Simulation summary

Task: estimate the r²SCAN+rVV10 result for half-Heusler MgAgSb.
Answer: V/N 22.7 A^3/atom
Experiment gives MgAgSb (I-4c2) a volume of 22.27 Å³/atom (diffraction).

Task: estimate the r²SCAN+rVV10 result for Cu₂HgI₃Cl [Cm].
Answer: ΔE_hull 33 meV atom⁻¹, cohesive energy (E_coh) 2.44 eV per atom, density 5.82 g/cc and formation enthalpy with spin-orbit coupling -0.339 eV per atom

Task: estimate the r²SCAN+U result for Ca₂MnFeO₅ [Pnma].
Answer: electron DOS effective mass 1.8 m_0, N_C (300 K) 6.1e+19 cm^-3, ΔE to next CB (same spin) 0.00 eV, effective mass of holes 6.7 m_0, density of states effective mass of holes 6.2 m_0 and VB effective density of states at room temperature 3.8e+20 cm^-3

Task: estimate the r²SCAN with HSE06 band edges result for Al vacancy in chalcopyrite AgAlS2 [I-42d].
Answer: number of unpaired electrons in the +2 charge state 1, number of unpaired electrons in the +1 charge state 0.00, number of unpaired electrons in the 0 charge state 1, number of unpaired electrons in the -1 charge state 2, number of unpaired electrons in the -2 charge state 1 and number of unpaired electrons in the -3 charge state 0.00